DFT results

## BaSe3 (space group P-421m), at 1 GPa
DFT-PBEsol results
calculated smallest direct gap: 1.030 eV
experimental value: BaSe3 (P-421m) at ambient pressure: smallest direct gap = 1.7 eV (powder, optical absorption edge)

## Ba2AgP2 (space group C2/m, no. 12)
r²SCAN+rVV10 results
bulk modulus: 52 GPa

## zirconium tin carbide MAX phase (space group P63/mmc, no. 194)
HSE06+D3 results
isotropic shear modulus: 101 GPa
isotropic Young's modulus: 249 GPa
isotropic Poisson's ratio: 0.233
elastic constant C11: 274 GPa
elastic constant C12: 72.5 GPa
elastic constant C13: 108 GPa
experimental value: Young's modulus = 178 GPa (211 MAX phase)

## CrPaSiO6 (space group P-31c, no. 163)
r²SCAN+U results
hole mass (in the ab plane): 4.2 m_e
hole mass (along c): 3.0 m_e

## amorphous hafnium aluminum titanium oxide (Hf0.51Al0.26Ti0.23O1.87)
r²SCAN+rVV10 results
remark: a learned potential made the glass; this method failed its lab check; its conductivities tend to be low
Allen-Feldman thermal conductivity (100 K): 0.381 W/(m K)
Allen-Feldman thermal conductivity (150 K): 0.555 W/(m K)
Allen-Feldman thermal conductivity (200 K): 0.692 W/(m K)
Allen-Feldman thermal conductivity (250 K): 0.795 W/(m K)
Allen-Feldman thermal conductivity (400 K): 0.970 W/(m K)
Allen-Feldman thermal conductivity (500 K): 1.03 W/(m K)

## TiTa5Mo6 (space group Immm)
DFT (r2SCAN) results
colour CIELAB (L*): 76
colour CIELAB (a*): 2
colour CIELAB (b*): 0.00
colour CIELAB (C*): 2

## Zn4SSeTe2 (space group I-42m, no. 121)
r²SCAN+D3(BJ)-ATM results
hole mass (harmonic mean over directions): 0.271 m_e

## SrHfN2 (space group I-42d, no. 122)
DFT (r2SCAN) results
quadrupole coupling size (Hf): 1525 MHz
highest NQR line (Hf): 327 MHz
field gradient Vzz (N): 2.30 ×10²¹ V/m²
field gradient's asymmetry (N): 0.83
quadrupole coupling size (N): 1.14 MHz
highest NQR line (N): 1.09 MHz

## Mg4Co2In5 (space group P2/m, no. 10)
DFT (r2SCAN) results
largest spin moment within a sphere: 1.61 μB

## Sc2Ni9Al (space group P4/mmm, no. 123)
DFT (r2SCAN) results
remark: metallic, and in good metals electrons carry most of the heat
bulk over shear modulus: 2.05
longitudinal sound speed: 6.18 km/s
transverse sound speed: 3.36 km/s
mean sound speed: 3.75 km/s
Debye temperature: 489 K
minimum lattice thermal conductivity: 1.4 W/(m K)

## Cd5TeS4 (space group I-4m2, no. 119), holes
HSE06+SOC results
highest power factor over relaxation time (300 K): 26 ×10¹⁰ W/(m K² s)
highest power factor over relaxation time (600 K): 42 ×10¹⁰ W/(m K² s)
highest power factor over relaxation time (900 K): 51 ×10¹⁰ W/(m K² s)

## Fe6AlGaSi4 (space group I4/mmm, no. 139)
hybrid DFT (HSE06) results
lowest optical phonon at the zone centre (negative if imaginary): 144.5 cm⁻¹

## Rb3Zr2P5S18 (space group Cc, no. 9)
r²SCAN+rVV10 results
hole mass (along b): 4.4 m_e
hole mass (along a): 5.2 m_e

## CaYGa6 (space group Pmm2, no. 25)
DFT (r2SCAN) results
absorption of a small sphere in water (400 to 700 nm): 11 μm²/μm³
absorption of a small sphere in water (700 to 1350 nm): 3.1 μm²/μm³

## zhangpeishanite (BaFCl), neutral missing F atom, 24-atom supercell
DFT (LDA) results
remark: doubtful: a missing or small moment may come from starting with too little spin, or none
net spin moment of the cell: 0.000 μB
largest spin moment on one atom: 0.000 μB

## AgInGeSe4 (space group I-4, no. 82), electrons
HSE06+SOC results
Seebeck coefficient at 300 K (doping 1e+18 per cm³): -289 μV/K
Seebeck coefficient at 300 K (doping 1e+19 per cm³): -119 μV/K
Seebeck coefficient at 300 K (doping 1e+20 per cm³): -32 μV/K

## CaAlF5 (calcium pentafluoroaluminate) (space group P212121, no. 19)
DFT (r2SCAN) results
formation energy: -4.00 eV/atom

## SmTeI (space group Pmmn, no. 59)
hybrid DFT (HSE06) results
remark: 4f levels left out
calculated band gap: 2.05 eV

## amorphous SnO2, O vacancy, mean over sites, Fermi level at the valence band's top, against O2 molecules
hybrid DFT (HSE06) results
remark: this method failed its lab check; a learned potential made the glass; only 1 of 6 sites gave a value; the carrier often lies away from the defect
formation energy (charge +1): 0.09 eV
formation energy (charge -1): 5.64 eV

## HfZrO4 (hafnium zirconate) (space group Pc, no. 7), W substitutional on Hf paired with a Mg substitutional on Hf, long-range-ordered alloy
PBE0 results
binding energy (positive if they attract) (Mg_Hf(-1) + W_Hf(+2) → Mg_Hf–W_Hf(+1)): 0.63 eV
binding energy (positive if they attract) (Mg_Hf(-2) + W_Hf(+2) → Mg_Hf–W_Hf(0)): 0.87 eV
binding energy (positive if they attract) (Mg_Hf(-2) + W_Hf(+1) → Mg_Hf–W_Hf(-1)): 0.49 eV
binding energy (positive if they attract) (Mg_Hf(-2) + W_Hf(0) → Mg_Hf–W_Hf(-2)): 0.06 eV
binding energy (positive if they attract) (Mg_Hf(-2) + W_Hf(-1) → Mg_Hf–W_Hf(-3)): -0.14 eV

## MoNi2Rh2 (space group C2/m, no. 12)
DFT (r2SCAN) results
formation energy: -0.08 eV/atom

## Sr2TiO3F2 (space group P4/nmm, no. 129), missing Sr atom, crystallographic site 2c, frac. coords. [0.25, 0.25, 0.4]
hybrid DFT (HSE06) results
transition level above valence band (-1/-2): 0.68 eV
transition level below conduction band (-1/-2): 3.28 eV

## La3Zn2Al (space group P4/mmm)
DFT-PBEsol results
elastic constant C33: 70.65 GPa
elastic constant C44: 38.75 GPa
Poisson's ratio (Hill average): 0.285
longitudinal speed of sound in a polycrystal: 3.734 km/s
transverse speed of sound in a polycrystal: 2.046 km/s
elastic Debye temperature: 230.8 K

## Al4Sb3As (space group P-43m, no. 215), O substitutional on As, growth conditions most conducive to defect formation
r²SCAN+rVV10 with HSE06 band edges results
remark: further charges may be stable
formation energy with Fermi level at valence band top (charge +1): 2.62 eV
formation energy with Fermi level at valence band top (charge 0): 3.41 eV
formation energy with Fermi level at valence band top (charge -1): 4.10 eV

## Sr2CuO2Br (space group R-3m, no. 166), N substitutional on O, growth conditions most conducive to defect formation
r²SCAN with HSE06 band edges results
formation energy with Fermi level at valence band top (charge +1): 2.54 eV
formation energy with Fermi level at valence band top (charge 0): 3.59 eV
formation energy with Fermi level at valence band top (charge -1): 5.97 eV

## Cr2ZnN (space group Cmcm, no. 63)
DFT (r2SCAN) results
density of states within about 0.4 eV of the Fermi level: 0.853 states/eV per atom

## Cu2ZnGeTe3S (space group Cm), Al on Ge's site, in the growth that favours it most
r²SCAN+rVV10 with HSE06 band edges results
formation energy with Fermi level in mid gap: 0.46 eV

## Sr2Rh2Cd (space group Immm, no. 71)
DFT (r2SCAN) results
reflectance (450 nm): 46 %
reflectance (550 nm): 46 %
reflectance (633 nm): 49 %
reflectance (650 nm): 50 %

## amorphous Zr-doped TiO2 (15 cation % Zr)
r²SCAN+rVV10 results
remark: a learned potential made the glass; this method failed its lab check; its conductivities tend to be low
Allen-Feldman thermal conductivity (100 K): 0.518 W/(m K)
Allen-Feldman thermal conductivity (150 K): 0.773 W/(m K)
Allen-Feldman thermal conductivity (200 K): 0.960 W/(m K)
Allen-Feldman thermal conductivity (250 K): 1.09 W/(m K)
Allen-Feldman thermal conductivity (400 K): 1.31 W/(m K)
Allen-Feldman thermal conductivity (500 K): 1.38 W/(m K)

## In2WN4 (space group P4122, no. 91)
DFT (r2SCAN) results
density: 8.51 g/cm³
energy above competing phases: 165 meV/atom
cohesive energy: 4.65 eV/atom

## largely disordered Zr3Pb on amorphous ZrO2 with 4.5 O/nm² between them
r²SCAN with HSE06 band edges results
remark: a learned potential made the glass; doubtful
hole barrier: 4.296 eV

## CsNa4Hg3F12 (space group Im-3, no. 204)
hybrid DFT (HSE06) results
calculated gap of one spin: 4.46 eV